{"compound": "MnAlSbS", "space_group": "R3m", "method": "r²SCAN", "remark": "not the ground state", "V/N [Å3/atom]": 25.8}
{"compound": "YSAG (yttrium scandium aluminum garnet)", "method": "vdW-DF2", "V/N [Å3/atom]": 12.4, "measured": "volume = 11.55 Å³/atom (diffraction)"}
{"compound": "BaSr2Zn intermetallic", "space_group": "I4/mmm", "method": "r²SCAN", "V/N [Å3/atom]": 44.3}
{"compound": "spinel sodium tungstate", "method": "optB86b-vdW", "V/N [Å3/atom]": 13.6, "measured": "volume = 13.59 Å³/atom (298 K, diffraction)"}
{"compound": "GdDyO4H2", "space_group": "Pm", "method": "r²SCAN", "V/N [Å3/atom]": 11.3}
{"compound": "tungsten rhenium boride W2Re6B", "space_group": "P-3m1", "method": "r²SCAN", "V/N [Å3/atom]": 14.1}
{"compound": "C4H8BNaO4", "space_group": "C2/c", "method": "r2SCAN+rVV10", "V/N [Å3/atom]": 8.6, "measured": "volume = 9.01 Å³/atom (113 K, diffraction)"}
{"compound": "Sc2SeTe", "space_group": "R-3m", "method": "HISS", "V/N [Å3/atom]": 22.5}